DFT results

At the r2SCAN+rVV10 level, the point defect Cd<sub>i</sub> in intermetallic Ca<sub>3</sub>Pd<sub>4</sub>Bi<sub>8</sub> (Pbam, no. 55) (remark: with one Pd atom pushed out of its site, with the framework broken) shows a binding energy E<sub>b</sub> of one inserted Cd atom of -0.83 eV.
According to r2SCAN, intermetallic Mg<sub>5</sub>In<sub>2</sub> (Ibam, no. 72) (remark: metallic, and in good metals electrons carry most of the heat) has an electronic thermal conductivity from the Wiedemann–Franz law at 300 K of 47 W/m·K, a bulk modulus divided by modulus of rigidity of 2.17, a compressional wave velocity of 4.46 km/s, a transverse speed of sound of 2.38 km/s, an average elastic wave velocity v<sub>m</sub> of 2.66 km/s, a Debye temperature θ<sub>D</sub> of 279 K and a κ<sub>min</sub> of 0.64 W/m·K.
At the r2SCAN+rVV10 level, CuPS3 (P42/mnm) shows a ρ<sub>calc</sub> of 3.11 g/cm³, a ΔE vs. competing phases of -6 meV/atom and an E<sub>coh</sub> of 3.69 eV per atom.
According to r2SCAN, the (11-20) surface of Ti4AuC2As (P-6m2) (6.2 Å film) has a density of states within about 0.2 eV of the Fermi energy of 0.566 states/eV per atom.
According to r2SCAN, Y<sub>3</sub>Ir<sub>5</sub>B<sub>2</sub> (yttrium iridium boride) (P4/mbm, no. 127) has a mean Bader effective charge Q<sub>B</sub> of Y of 1.72 e, a mean Bader effective charge Q<sub>B</sub> of Ir of -1.06 e and a mean Bader effective charge Q<sub>B</sub> of B of 0.08 e.
According to MACE-MPA-0+D3(BJ) (machine-learned potential), Sr<sub>2</sub>Ba<sub>2</sub>S<sub>3</sub>O (I4/mmm, no. 139) has a Hill shear modulus of 28.01 GPa, a Young's modulus E in the Hill approximation of 69.56 GPa, a highest Γ-point phonon frequency of the simulation cell of 317.1 cm-1, a Poisson's ratio (Voigt–Reuss–Hill average) of 0.242, an aggregate compressional wave velocity V<sub>P</sub> of 4.417 km/s and a transverse sound velocity v<sub>t</sub> of the polycrystalline aggregate of 2.578 km/s.
At the r2SCAN + spin-orbit coupling level, holes in ZnSnO2 (C2/m) shows a thermopower at 900 K for a doping level of 1e+18 cm⁻³ of 824 uV/K, a thermopower at 900 K for a doping level of 1e+19 cm⁻³ of 625 uV/K, a thermopower at 900 K for a doping level of 1e+20 cm⁻³ of 427 uV/K and a thermopower at 900 K for a doping level of 1e+21 cm⁻³ of 233 uV/K.
At the r2SCAN+rVV10 level, La<sub>4</sub>Mn<sub>2</sub>As<sub>5</sub> (lanthanum manganese arsenide) (P-3m1, no. 164) shows a largest local spin moment inside an integration sphere of 4.00 μ_B.
According to r2SCAN+rVV10, In<sub>2</sub>Sn<sub>2</sub>Te<sub>5</sub> (indium tin telluride) (C2/m, no. 12) has a conduction-band effective mass at 10° from [10−1] of 0.17 m₀, a conduction-band effective mass along b of 0.30 m₀ and a conduction-band effective mass at 9° from [101] of 0.65 m₀.
According to r2SCAN+rVV10 with HSE06 band edges, Fm-3m Ni(110) on I-42d CuGaTe2(110) (remark: this method failed a lab check: a barrier's change between two metals on one substrate) has a Schottky barrier Φ<sub>n</sub> of 0.64 eV and a Schottky barrier Φ<sub>p</sub> of 0.56 eV.
At the PBEsol level, ordered Ta<sub>2</sub>Ga<sub>0.5</sub>In<sub>0.5</sub>C (P-6m2, no. 187) shows a min. optical phonon freq. at Γ (imag. as negative) of 58.54 cm-1, a 300 K lattice-scattering resistivity in the basal plane of 15.67 μΩ-cm, a phonon-limited electrical resistivity ρ<sub>c</sub> at 300 K of 61.60 μΩ-cm, a λ of 0.363 and an electron MFP at 300 K of 7.103 nm.
At the r2SCAN level, intermetallic CaLaPt<sub>10</sub> (Pmmm, no. 47) shows a C<sub>11</sub> of 372 GPa, a C<sub>12</sub> of 134 GPa, a C<sub>13</sub> of 133 GPa, a C<sub>22</sub> of 272 GPa, a C<sub>23</sub> of 137 GPa and a C<sub>33</sub> of 275 GPa.
According to r2SCAN shifted to the HSE06 gap, LiPoO<sub>2</sub>Br (P2<sub>1</sub>/m, no. 11) has a refractive index at 589 nm at 36° to the c axis of 2.13, a refractive index n at 36° from [100] (λ = 589 nm) of 2.23 and an index of refraction for b-polarized light (589 nm) of 2.24.
At the r2SCAN+rVV10 level, the (100) intermetallic CoAu<sub>3</sub>Cu<sub>2</sub>Sn<sub>6</sub> surface (C2/m, no. 12) (t<sub>film</sub> = 13.0 Å) shows a density of states within about 0.2 eV of the Fermi energy of 0.475 states/eV per atom.
At the r2SCAN level, Mo<sub>4</sub>RhB<sub>4</sub> (molybdenum rhodium boride) (Amm2, no. 38) shows a mean atomic volume of 10.8 A^3/atom.
At the r2SCAN level, the (110) intermetallic Ti<sub>2</sub>VAl<sub>3</sub> surface (Cmmm, no. 65) (half a layer of V termination above Al) shows a workfunction of 3.88 eV.
According to HSE06, Tl3(SO4)F (P-43m) has a theoretical band gap of 3.43 eV.
According to r2SCAN + spin-orbit coupling, In<sub>2</sub>S (indium(I) sulfide) (P31m, no. 157) (remark: The undoped crystal's own electrons and holes change the coefficient by 10 μV/K or more up to 10²⁰ per cm³ at 300 K, up to 10²⁰ at 600 K and up to 10²¹ at 900 K, and the second set's often at heavier doping and lower temperature too. Those values hang on the overlap, and on giving electrons and holes the same relaxation time. r2SCAN can close a real gap. HSE06 gives these bands no gap) has an intrinsic conductivity per unit relaxation time (σ/τ) at T = 300 K of 35 ×10¹⁸ per Ω m s, an intrinsic conductivity per unit relaxation time (σ/τ) at T = 600 K of 41 ×10¹⁸ per Ω m s and an intrinsic conductivity per unit relaxation time (σ/τ) at T = 900 K of 52 ×10¹⁸ per Ω m s.
At the PBEsol level, intermetallic HfTaNbCu (F-43m, no. 216) shows a min. optical phonon freq. at Γ (imag. as negative) of 135.7 cm-1, a λ of 0.467 and an electron MFP at 300 K of 4.194 nm.
At the r2SCAN with HSE06 band edges level, the point defect Cl<sub>O</sub> in Sr<sub>2</sub>Ge<sub>3</sub>O<sub>8</sub> (C2/m, no. 12) (crystallographic site 4i, (x, y, z) = (0.4, 0, 0.53)) (remark: further charges may be stable) shows a number of unpaired spins in charge state +1 of 0.00 and a number of unpaired spins in charge state 0 of 1.
At the HSE06 level, Sr<sub>5</sub>V<sub>2</sub>N<sub>6</sub> (strontium vanadium nitride) (C2/c, no. 15) shows a theoretical band gap of 1.20 eV.
According to HSE06, beta-lead(II) oxide ((100) plane strained biaxially by +2.4%) has a theoretical E<sub>g</sub> (direct) of 3.261 eV. In experiments on unstrained PbO (P4/nmm), the smallest direct gap is 2.84 eV (300 K, optical absorption).
At the HSE06 level, corundum-type indium oxide shows a theoretical lowest direct bandgap of 2.74 eV and a theoretical energy gap including spin-orbit interaction of 2.74 eV. In the lab, In2O3 (R-3c) shows a band gap of 3.0 eV (corundum type, approximate). In the lab, In2O3 (cubic, Ia-3) shows a band gap of 2.8 eV.
At the r2SCAN+rVV10 level, ZrW2O8 (P-3m1) shows an in-plane (ab) electron effective mass of 0.65 m₀ and an electron mass parallel to the c-axis of 5.1 m₀.